formula & space group & case & method & result & expt. \\
\hline
UO$_{2}$(SO$_{4}$) & P2$_{1}$/c & (001) surface & HSE06, with the vacuum from r2SCAN+rVV10 & surface IP (HSE06) 9.50 eV; electron affinity χ of the lowest-energy surface calculated with HSE06 5.16 eV & - \\
SrGa & Cmcm & - & isotropic Eliashberg theory in PBEsol & isotropic Eliashberg T$_{c}$ 1.0 K & - \\
AgAuCl4 & I4/mcm & - & r2SCAN+rVV10 & calculated direct gap E$_{g}$^dir 1.13 eV & - \\
PdCu$_{2}$Sn & P$\bar{6}$m2 & - & DFT-r2SCAN & frequency of the lowest Γ-point optical mode (negative values denote imaginary frequencies) 76.56 cm^-1 & - \\
ZrV$_{2}$O$_{7}$ & R$\bar{3}$ & temperature: 300 & self-consistent phonons (a learned potential corrected by r2SCAN, on DFT's structure as the potential relaxed it when warm) & minimum T with no imaginary phonon modes (SCPH + r²SCAN-corrected MLIP) 0.0 K; lattice anharmonicity σ at 300 K (SCPH with an r²SCAN-corrected force field, zero-point effects omitted) 0.28 & - \\
In$_{2}$Te$_{3}$ & - & two-dimensional crystal, two layers, parallel, Te over a deeper Te & rVV10 & electron work function 5.30 eV & - \\
RbErO$_{2}$ & R$\bar{3}$m & - & r2SCAN+rVV10 & mean atomic volume 16.4 Å³ per atom & volume 16.66 Å³/atom (diffraction) \\
LiPtAl$_{2}$ & Fm$\bar{3}$m & compare: mixture & PBEsol against the same mixture & PBEsol energy relative to the mixture of competing phases -29 meV atom⁻¹ & - \\